Calculated properties

| Crystal | Symmetry | System | experiment | Theory | Result |
|---|---|---|---|---|---|
| NiAs-type NiBi | P63/mmc | - | - | PBEsol | volume per atom 19 Å3/atom |
| TlSBr₇ | #160 | - | - | r²SCAN+rVV10 | net magnetization 0.0 μB per atom |
| rhombohedral Bi₂Se₃ | - | nanosheet, 3 layers | Bi2Se3 (tetradymite-type, 2 quintuple layers, R-3m): optical gap = 0.8 eV (few layers, film, 2 layers, optical absorption) | HSE06 | theoretical smallest direct gap 0.788 eV |
| AlInMgO₄ | #160 | - | - | PBEsol | Debye temperature from elastic constants 555.0 K |
| In2Ga5P7 | Imm2 | neutral In vacancy, 28-atom cell | - | PBEsol+D3(BJ) | maximum site-projected spin moment 0.197 μ_B |
| TcBiO₄ | #63 | - | - | r2SCAN | volume per atom 13 Å3/atom |
| CuAgI₂ | #115 | - | - | HSE06 | theoretical lowest direct bandgap 2.34 eV |
| Ca incorporated in a layer of Ga₁₄In₂₂N₃₆ 800 nm thick with a dopant density of 4e17 per cm³ | - | - | - | HSE06 with charge correction, band edges from PBE+U corrected to HSE06 | defect level (VBM = 0) 0.4593 eV |